First-principles data

r2SCAN+U and HSE06 predicts that monoclinic NbV3O8 (Cm) has a wavenumber ν̃ of the most intense IR line of 441 cm⁻¹, an integrated intensity of the strongest infrared absorption band of 3035 km/mol, an infrared intensity sum of 16220 km/mol and a wavenumber of the highest-lying longitudinal polar phonon of 957 cm⁻¹.
r2SCAN with HSE06 band edges predicts that an O vacancy in tetragonal La2Cu2O2TeS (P4mm) (remark: further charges may be stable) has a (+2/+1) charge transition level above the VBM of 0.66 eV, a (+2/+1) charge transition level below the CBM of 1.64 eV, a (+1/0) charge transition level above the VBM of 1.60 eV and a (+1/0) charge transition level below the CBM of 0.70 eV.
r2SCAN+rVV10 predicts that La4Sb2PTe (P2/m) has a principal component of the electric field gradient at the phosphorus site of -0.45 ×10²¹ V/m², a η_Q(P) of 0.46, a principal component of the electric field gradient at the tellurium site of -2.64 ×10²¹ V/m² and a η_Q(Te) of 0.10.
r2SCAN+rVV10 gives cubic Fr2KAmCl6 (Fm-3m) an average Bader charge of Fr of 0.90 e, an average Bader charge of K of 0.84 e, an average Bader charge of Am of 2.00 e and an average Bader charge of Cl of -0.77 e.
r2SCAN+SOC predicts that conduction electrons in rhombohedral ordered LiTa0.25Nb0.75O3 (R3) has a 300 K Seebeck coefficient when doped to 1e+18 carriers per cubic centimeter of -719 uV/K, a 300 K Seebeck coefficient when doped to 1e+19 carriers per cubic centimeter of -520 uV/K, a 300 K Seebeck coefficient when doped to 1e+20 carriers per cubic centimeter of -324 uV/K and a 300 K Seebeck coefficient when doped to 1e+21 carriers per cubic centimeter of -146 uV/K.
r2SCAN+rVV10 predicts that In18Sb6Se76 glass (remark: a learned potential made the glass) has a ⟨Z*⟩ of In of 3.07 e, a ⟨Z*⟩ of Sb of 3.19 e and a ⟨Z*⟩ of Se of -0.98 e.
HSE12 gives orthorhombic VWRhNi (Pmmm) an average volume per atom of 13.0 Å3/atom.
DFT (r2SCAN) gives orthorhombic Na2LaReN4 (Pmn2_1) a number of electrons in occupied 5d states per La atom of 1.4, a centroid of the occupied La 5d PDOS (E_VBM = 0) of -2.30 eV, a number of electrons in occupied 4f states per La atom of 0.2, a centroid of the occupied La 4f PDOS (E_VBM = 0) of -1.41 eV, a number of electrons in occupied 5d states per Re atom of 4.2 and a centroid of the occupied Re 5d PDOS (E_VBM = 0) of -4.00 eV.
r2SCAN+rVV10 predicts that 1L-CH/1L-HfNBr (remark: unreliable, as it has next to no gap) has a binding energy per unit area of 13.7 meV/Å², an interlayer distance of 2.80 Å and an interfacial dipole of 0.172 eV.
r2SCAN with HSE06 band edges predicts that a H interstitial in monoclinic Cu2HfTe2S (C2/m) (in the growth that favours it most) has a defect formation energy at the valence band maximum (q = +1) of 1.80 eV, a defect formation energy at the valence band maximum (q = 0) of 1.97 eV and a defect formation energy at the valence band maximum (q = -1) of 2.46 eV.
DFT (r2SCAN) gives cubic La4Os6O19 (I23) a J_s of 0.063 T and a spin polarization at E_F of -94 %.
DFT (r2SCAN) predicts that SrMgPt2Zn (I-4m2) has a number of electrons in occupied 5d states per Pt atom of 9.5, a Pt 5d-band center vs. E_F (occupied states) of -3.11 eV, a number of electrons in occupied 3d states per Zn atom of 10 and a Zn 3d-band center vs. E_F (occupied states) of -7.20 eV.
DFT (r2SCAN) predicts that orthorhombic SrRhGa (Pnma) has a principal component of the electric field gradient at the gallium site of 3.94 ×10²¹ V/m², a η_Q(Ga) of 0.91, a magnitude of the Ga quadrupole coupling constant of 16.3 MHz and a highest NQR transition frequency for Ga of 9.20 MHz.
r2SCAN+rVV10 gives tetragonal CoTe (P4/nmm) a magnitude of the Co spin magnetic moment with spin-orbit coupling of 1.56 Bohr magnetons.
r2SCAN+rVV10 gives Sn (100) on top of YGa2 (10-11) a work of interfacial separation of 1.38 J/m2, a closest atomic contact across the interface of 2.73 Å and a contact potential difference Φ(Sn) − Φ(YGa2) of -0.12 eV.
HSE06+D3 gives tetragonal AgAlTe2 (I-42d) a calculated energy gap of 2.31 eV. Experiment gives AgAlTe2 (I-42d) a band gap of 2.35 eV.